Computed values

Formula, Symmetry, System, Functional, Remark, Result, observed
HgPt₄Cd₃, I4/mmm, -, r2SCAN, -, density of states within about 0.2 eV of the Fermi energy 0.249 states/eV per atom, -
RbYTe2, P63/mmc, -, r2SCAN+rVV10, -, NN Y–Te separation 3.10 Å; NN Rb–Te separation 3.61 Å, -
Al₂Zn₂SiGeO₈F₂, C2, -, TPSS, -, calculated minimum vertical band gap 3.450 eV, -
monoclinic hafnia, -, Li interstitial defect (Liᵢ), HSE06, further charges may be stable, (+1/0) level relative to the valence band maximum 5.40 eV; donor ionization energy (+1/0) 0.31 eV, -
RbKCdBr4, P21/m, -, r2SCAN+rVV10, -, Bader volume averaged over Rb sites 29.4 Å^3; Bader volume averaged over K sites 22.3 Å^3; Bader volume averaged over Cd sites 20.5 Å^3; Bader volume averaged over Br sites 43.6 Å^3, -
NbSn₂Te₆, C2/m, -, optPBE-vdW, -, formation energy -0.19 eV atom⁻¹, -
AgIn2AsSe2, I-4m2, -, r2SCAN+rVV10, -, one-dimensional rms displacement of Ag atoms at 0 K 0.059 Å; one-dimensional rms displacement of In atoms at 0 K 0.043 Å; one-dimensional rms displacement of As atoms at 0 K 0.044 Å; one-dimensional rms displacement of Se atoms at 0 K 0.048 Å, -
Ga₃CuBa₃, C2/m, -, r2SCAN, -, NN Cu–Ga separation 2.49 Å; shortest Ga–Ga bond length 2.74 Å; NN Ba–Cu separation 3.37 Å; NN Ba–Ga separation 3.38 Å, -
PbSnSSe, P2/m, -1% uniaxial strain along [100], PBEsol, -, mean atomic volume 25.9 A^3/atom, -
YAu2, I4/mmm, -, LDA, -, formation energy -0.91 eV atom⁻¹, formation enthalpy -253.8 kJ/mol (high-temperature direct synthesis calorimetry)
ULiN₂ (103) surface, I4₁/amd, "top layer U, then N", r2SCAN, -, lowest empty surface level below the bottom of the conduction band 0.18 eV; mean of the two principal surface stresses (tension positive) 1.2 N/m, -
CrTa₂S₆, P3̄1m, -, vdW-DF-cx, -, density of states within about 0.4 eV of the Fermi energy 0.365 states/eV per atom; spin polarisation of the electronic states near the Fermi level -34.54 %; largest on-site spin moment 2.434 μB, -